Q: What does DFT-r2SCAN give for beryllium metaphosphate (No. 14) (remark: without LO-TO splitting)?
A: The highest zone-center phonon frequency is 1335 cm⁻¹.

Q: What does r2SCAN+U give for Y4MgV3O12 (No. 2) (remark: without LO-TO splitting)?
A: The highest zone-center phonon frequency is 680 cm⁻¹.

Task: estimate the non-SCC DFTB (tight binding) result for gamma-silicon nitride (No. 227) ((111) plane strained biaxially by +2%) (remark: without LO-TO splitting).
Answer: highest zone-center phonon frequency 762 cm⁻¹
In the lab, unstrained Si3N4 (P63/m) shows a highest zone-centre phonon of 1047 cm⁻¹ (Raman).

Q: What does DFT-HSE06 give for BaPdAlGa (No. 160) (remark: without LO-TO splitting)?
A: The highest zone-center phonon frequency is 251 cm⁻¹.

Q: What does DFT-r2SCAN give for Gd2SiO4Te (No. 57) (remark: without LO-TO splitting)?
A: The highest zone-center phonon frequency is 943 cm⁻¹.

Task: estimate the PET-OMat-S (machine-learned potential) result for HfZrMo2N4 (R3m) (remark: without LO-TO splitting).
Answer: highest zone-center phonon frequency 581 cm⁻¹

Task: estimate the DFT-PBEsol result for InAl5N6 (P31m) (remark: without LO-TO splitting).
Answer: highest zone-center phonon frequency 751 cm⁻¹

Q: What does DFT-r2SCAN give for In4Sb2S9 (No. 165) (remark: without LO-TO splitting)?
A: The highest zone-center phonon frequency is 316 cm⁻¹.